{"formula": "Li4WO5", "sg": "No. 8", "xc": "r2SCAN+U, harmonic", "upper limit over lower limit of the lowest-frequency gap in the r2SCAN+U phonon spectrum (set to 1 without a gap)": 1.04, "zero-point energy (r2SCAN+U) [meV per atom]": 73.5, "r2SCAN+U vibrational entropy S_vib at 298 K [J/(mol K)]": 162}
{"formula": "LaPtGe", "sg": "No. 187", "xc": "r2SCAN, harmonic", "r2SCAN first phonon gap ω_top/ω_bottom (no gap = 1)": 1.56, "r2SCAN ZPE [meV per atom]": 19.9, "phonon entropy at 298 K calculated with r2SCAN [J/(mol K)]": 134.4}
{"formula": "LaY3As4", "sg": "No. 221", "xc": "PBEsol", "average linear thermal expansion coefficient at 300 K [×10⁻⁶ K⁻¹]": 10.01, "Grüneisen parameter at 300 K": 1.487, "C_p at 300 K [J/(mol K)]": 193.52, "298.15 K entropy [J/(mol K)]": 281.52}
{"formula": "ordered GaAs0.75P0.25", "sg": "No. 215", "xc": "PBEsol", "average linear thermal expansion coefficient at 300 K [×10⁻⁶ K⁻¹]": 5.901, "Grüneisen parameter at 300 K": 0.749, "C_p at 300 K [J/(mol K)]": 46.02, "298.15 K entropy [J/(mol K)]": 62.58}
{"formula": "NaBaTeF", "sg": "No. 129", "case": "element: Na", "xc": "a learned potential, harmonic, on a structure that the potential relaxed and DFT didn't", "edge ratio ν_high/ν_low of the lowest-lying vibrational band gap predicted by an ML potential (1 for a gapless spectrum)": 1, "zero-point vibrational energy (ZPVE) from a machine-learning interatomic potential [meV per atom]": 26.3, "vibrational entropy at 298 K by a learned potential [J/(mol K)]": 153.6, "centroid of the Na partial VDOS from a machine-learned force field (MLFF) [1/cm]": 171, "1D u_rms (Na, 298 K, ML potential) [Å]": 0.133}
{"formula": "B1 scandium monoselenide (ScSe)", "xc": "r2SCAN, harmonic, at constant volume", "harmonic vibrational heat capacity at 298 K calculated with r2SCAN [J/(mol K)]": 47.4}
{"formula": "KCdAs", "sg": "No. 129", "xc": "PBEsol", "min. optical phonon freq. at Γ (imag. as negative) [1/cm]": 63.58, "average linear thermal expansion coefficient at 300 K [×10⁻⁶ K⁻¹]": 22.43, "linear thermal expansion coefficient perpendicular to the c axis at 300 K [×10⁻⁶ K⁻¹]": 22.01, "linear thermal expansion coefficient parallel to the c axis at 300 K [×10⁻⁶ K⁻¹]": 23.28, "Grüneisen parameter at 300 K": 1.308, "C_p at 300 K [J/(mol K)]": 74.82}
{"formula": "alpha-magnesium hydride (MgH2)", "xc": "PBEsol", "min. optical phonon freq. at Γ (imag. as negative) [1/cm]": 181.7, "linear thermal expansion coefficient parallel to the c axis at 300 K [×10⁻⁶ K⁻¹]": 6.772, "C_p at 300 K [J/(mol K)]": 36.24, "298.15 K entropy [J/(mol K)]": 32.79, "expt.": "heat capacity 35.4 J/(mol K) (single crystal, 298 K), standard entropy 31.09 J/(mol K) (298.15 K)"}
{"formula": "half-Heusler MgNiSb", "xc": "PBEsol", "min. optical phonon freq. at Γ (imag. as negative) [1/cm]": 179.9, "average linear thermal expansion coefficient at 300 K [×10⁻⁶ K⁻¹]": 13.07, "Grüneisen parameter at 300 K": 1.689, "C_p at 300 K [J/(mol K)]": 72.27, "298.15 K entropy [J/(mol K)]": 94.92}
{"formula": "rocksalt lithium chloride (LiCl)", "sg": "No. 225", "xc": "PET-OMAD-S (machine-learned potential)", "average linear thermal expansion coefficient at 300 K [×10⁻⁶ K⁻¹]": 46.30, "Grüneisen parameter at 300 K": 2.059, "C_p at 300 K [J/(mol K)]": 49.90, "298.15 K entropy [J/(mol K)]": 58.22, "expt.": "linear thermal expansion coefficient 44 10⁻⁶/K (rocksalt, 293 K), Grüneisen parameter 1.69 (NaCl structure, 298 K, thermal expansion data), heat capacity 48.39 J/(mol K) (298 K), standard entropy 59.33 J/(mol K) (298.15 K)"}
{"formula": "rocksalt lead(II) selenide (PbSe)", "sg": "No. 225", "xc": "PBEsol", "average linear thermal expansion coefficient at 300 K [×10⁻⁶ K⁻¹]": 19.77, "Grüneisen parameter at 300 K": 2.218, "C_p at 300 K [J/(mol K)]": 51.08, "298.15 K entropy [J/(mol K)]": 101.62, "expt.": "linear thermal expansion coefficient 19.4 10⁻⁶/K (cubic, 300 K), Grüneisen parameter 1.65 (NaCl type), heat capacity 50.2 J/(mol K) (cubic, 298 K), standard entropy 102.5 J/(mol K) (clausthalite, 298.15 K)"}
{"formula": "Ni5SiSe2", "sg": "No. 139", "xc": "r2SCAN+rVV10, harmonic", "r2SCAN first phonon gap ω_top/ω_bottom (no gap = 1)": 1, "r2SCAN ZPE [meV per atom]": 39.5, "phonon entropy at 298 K calculated with r2SCAN [J/(mol K)]": 222.4}
{"formula": "NiSi2", "sg": "Fm-3m", "xc": "PET-OMAD-S (machine-learned potential)", "average linear thermal expansion coefficient at 300 K [×10⁻⁶ K⁻¹]": 11.48, "Grüneisen parameter at 300 K": 1.971, "C_p at 300 K [J/(mol K)]": 65.55, "298.15 K entropy [J/(mol K)]": 64.17, "expt.": "linear thermal expansion coefficient 12.06 10⁻⁶/K, standard entropy 65.3 J/(mol K) (298 K)"}
{"formula": "NiSeS", "sg": "P213", "case": "double counting: fixed, kelvin: 600", "xc": "PBEsol+DMFT at 600 K with a fixed double counting", "electronic heat capacity coefficient by DMFT [mJ/(mol K²)]": 11.1}
{"formula": "rhombohedral yttrium oxyfluoride (YOF)", "xc": "PET-OMAD-S (machine-learned potential)", "min. optical phonon freq. at Γ (imag. as negative) [1/cm]": 132.3, "average linear thermal expansion coefficient at 300 K [×10⁻⁶ K⁻¹]": 13.79, "Grüneisen parameter at 300 K": 2.141, "C_p at 300 K [J/(mol K)]": 64.05, "298.15 K entropy [J/(mol K)]": 63.84}
{"formula": "ordered Sn0.125Si0.875", "sg": "No. 215", "xc": "PBEsol", "average linear thermal expansion coefficient at 300 K [×10⁻⁶ K⁻¹]": 2.936, "Grüneisen parameter at 300 K": 0.465, "C_p at 300 K [J/(mol K)]": 20.73, "298.15 K entropy [J/(mol K)]": 22.55}
{"formula": "Zr2Ti2MoCu", "sg": "No. 123", "xc": "PET-MAD, harmonic (on a structure that the potential relaxed and DFT didn't)", "edge ratio ν_high/ν_low of the lowest-lying vibrational band gap predicted by an ML potential (1 for a gapless spectrum)": 1.11, "zero-point vibrational energy (ZPVE) from a machine-learning interatomic potential [meV per atom]": 28.0, "vibrational entropy at 298 K by a learned potential [J/(mol K)]": 213.6, "lattice specific heat C_v at 298 K (harmonic phonons, ML potential) [J/(mol K)]": 142.2}
{"formula": "hexagonal La2O2S", "sg": "P-3m1", "case": "at 4 GPa", "xc": "PBEsol", "min. optical phonon freq. at Γ (imag. as negative) [1/cm]": 111.3, "average linear thermal expansion coefficient at 300 K [×10⁻⁶ K⁻¹]": 7.230, "linear thermal expansion coefficient perpendicular to the c axis at 300 K [×10⁻⁶ K⁻¹]": 6.511, "linear thermal expansion coefficient parallel to the c axis at 300 K [×10⁻⁶ K⁻¹]": 8.669, "Grüneisen parameter at 300 K": 1.396, "C_p at 300 K [J/(mol K)]": 109.85, "expt.": "La2O2S (hexagonal, P-3m1) at ambient pressure: linear thermal expansion coefficient 6 10⁻⁶/K (single crystal, along c), linear thermal expansion coefficient 3 10⁻⁶/K (single crystal, in the basal plane)"}
{"formula": "galena (PbS)", "sg": "Fm-3m", "xc": "PET-OMAD-S (machine-learned potential)", "average linear thermal expansion coefficient at 300 K [×10⁻⁶ K⁻¹]": 21.94, "Grüneisen parameter at 300 K": 2.242, "C_p at 300 K [J/(mol K)]": 50.58, "298.15 K entropy [J/(mol K)]": 92.02, "expt.": "linear thermal expansion coefficient 20.3 10⁻⁶/K (300 K), Grüneisen parameter 1.94 (derived from expansion, compressibility and heat capacity), heat capacity 49.5 J/(mol K) (298 K), standard entropy 91.2 J/(mol K) (298.15 K, evaluated compilation)"}
{"formula": "Sm2WSiO8", "sg": "No. 119", "xc": "a learned potential, quasi-harmonic to first order, at constant pressure, on a structure that the potential relaxed and DFT didn't", "molar heat capacity C_p at 300 K using a machine-learning force field [J/(mol K)]": 221}
{"formula": "double perovskite cesium sodium yttrium fluoride (Cs2NaYF6)", "xc": "PET-OMAD-S (machine-learned potential)", "min. optical phonon freq. at Γ (imag. as negative) [1/cm]": 58.95, "average linear thermal expansion coefficient at 300 K [×10⁻⁶ K⁻¹]": 31.56, "Grüneisen parameter at 300 K": 1.613, "C_p at 300 K [J/(mol K)]": 240.1, "298.15 K entropy [J/(mol K)]": 358.9}
{"formula": "rocksalt scandium antimonide (ScSb)", "sg": "No. 225", "xc": "PET-OMAD-S (machine-learned potential)", "average linear thermal expansion coefficient at 300 K [×10⁻⁶ K⁻¹]": 13.42, "Grüneisen parameter at 300 K": 1.697, "C_p at 300 K [J/(mol K)]": 48.44, "298.15 K entropy [J/(mol K)]": 71.38}
{"formula": "PbCdF4", "sg": "No. 166", "case": "temperature: 300", "xc": "PET-OMAD, anharmonic (SCPH), at 300 K (on a structure that the potential relaxed and DFT didn't)", "equilibrium volume at 300 K (SCPH, MLIP) [A^3/atom]": 15.34, "MLP-based SCPH phonon entropy S_ph at 300 K [J/(mol K)]": 196.2}
{"formula": "Cs2Nb3Tc3S6", "sg": "Pm", "xc": "PBEsol, quasi-harmonic to first order, at constant pressure", "heat capacity at constant pressure at 300 K by PBEsol [J/(mol K)]": 323}
{"formula": "ordered Zn0.25Cd0.75Te", "sg": "No. 215", "xc": "PBEsol", "average linear thermal expansion coefficient at 300 K [×10⁻⁶ K⁻¹]": 5.836, "Grüneisen parameter at 300 K": 0.624, "C_p at 300 K [J/(mol K)]": 48.70, "298.15 K entropy [J/(mol K)]": 91.56}
{"formula": "orthorhombic zinc germanium nitride (ZnGeN2)", "case": "element: Ge", "xc": "a learned potential, harmonic, at constant volume, on a structure that the potential relaxed and DFT didn't", "lattice specific heat C_v at 298 K (harmonic phonons, ML potential) [J/(mol K)]": 69.2}
{"formula": "ordered ScAs0.5P0.5", "sg": "No. 123", "xc": "PET-OMAD-S (machine-learned potential)", "average linear thermal expansion coefficient at 300 K [×10⁻⁶ K⁻¹]": 10.17, "Grüneisen parameter at 300 K": 1.376, "C_p at 300 K [J/(mol K)]": 46.02, "298.15 K entropy [J/(mol K)]": 53.74}
{"formula": "α-hafnium (Hf)", "case": "under 4.5 GPa pressure", "xc": "PBEsol", "min. optical phonon freq. at Γ (imag. as negative) [1/cm]": 77.51, "average linear thermal expansion coefficient at 300 K [×10⁻⁶ K⁻¹]": 5.261, "Grüneisen parameter at 300 K": 1.027, "C_p at 300 K [J/(mol K)]": 25.07, "298.15 K entropy [J/(mol K)]": 43.96, "expt.": "Hf (P63/mmc) at ambient pressure: linear thermal expansion coefficient 5.9 10⁻⁶/K (polycrystal, 298 K, CRC Handbook value), Grüneisen parameter 0.98, heat capacity 26.2 J/(mol K), standard entropy 43.6 J/(mol K) (298.15 K, evaluated compilation)"}
{"formula": "Li2PtGa", "sg": "No. 216", "xc": "PBEsol", "min. optical phonon freq. at Γ (imag. as negative) [1/cm]": 154.8, "average linear thermal expansion coefficient at 300 K [×10⁻⁶ K⁻¹]": 15.63, "Grüneisen parameter at 300 K": 1.602, "C_p at 300 K [J/(mol K)]": 89.76, "298.15 K entropy [J/(mol K)]": 113.56}
{"formula": "NiOsSe4", "sg": "No. 14", "xc": "PBEsol+DMFT at 600 K with a fixed double counting", "percentage of magnetic-ion-derived states at the poorer edge of the DMFT gap E_g, reported as 0 if E_g is zero or set by a wide band [%]": 0.0, "electronic heat capacity coefficient by DMFT [mJ/(mol K²)]": 13.2}
{"formula": "IrBiAs", "sg": "No. 14", "xc": "a learned potential, harmonic, on a structure that the potential relaxed and DFT didn't", "edge ratio ν_high/ν_low of the lowest-lying vibrational band gap predicted by an ML potential (1 for a gapless spectrum)": 1.07, "zero-point vibrational energy (ZPVE) from a machine-learning interatomic potential [meV per atom]": 29.3, "vibrational entropy at 298 K by a learned potential [J/(mol K)]": 104.4}
{"formula": "ordered Sn0.2Ge0.8Te", "sg": "No. 160", "xc": "PBEsol, quasi-harmonic to first order, at constant pressure", "heat capacity at constant pressure at 300 K by PBEsol [J/(mol K)]": 49.4}